Measured properties

| compound | unit cell volume, experimental |
|---|---|
| Hf (hcp (A3), P63/mmc, 2 atoms per cell) | 44.63 Å³, or 22.31 Å³ per atom |
| K2ZrSi3O9 (wadeite, P63/m, Z = 2) | 418.6 Å³, or 13.95 Å³ per atom |
| NaBrO3 (cubic, P213, Z = 4, powder, 301 K, X-ray diffraction) | 301.7 Å³, or 15.09 Å³ per atom |
| NaNiF3 (Cmcm, 20 atoms per cell, single crystal, 293 K, single-crystal synchrotron X-ray diffraction) | 225.2 Å³, or 11.26 Å³ per atom |